Tellurium's first electron affinity is 1.97 eV. Iodine has a first electron affinity of 3.06 eV. Xenon has no positive first electron affinity: its atomic anion is unbound. In the gas phase, cesium has a first electron affinity of 0.47 eV as a free atom.